DFT results

formula  space group  system  method  Sommerfeld coefficient [mJ/(mol K²)]  observed
Mo1 Re1 Si1  P-62m  -  PBEsol+DMFT  4.347  -
Rh1 Si2 Ti2  P4/mbm  -  PBEsol+DMFT  9.040  -
Fe2PtAl3  P4/mmm  +2% uniaxial strain along [100]  PBEsol+DMFT  19.332  -
Ca1 In2 Ni1  Cmcm  (001) facet, film 3.8 angstroms in thickness  PBEsol+DMFT  12.336  -
N1 V2 Zr1  P4/nmm  -  PBEsol+DMFT  10.912  -
MoP  P-6m2  -  PBEsol+DMFT  2.016  Sommerfeld coefficient = 2.38 mJ/(mol K²) (from the heat capacity, on a single crystal)
Ir2 Rh1 Sc4  R-3m  -  PBEsol+DMFT  10.234  -
Co3Si  Cmcm  (001) surface, 3.6 Å film  PBEsol+DMFT  56.24  -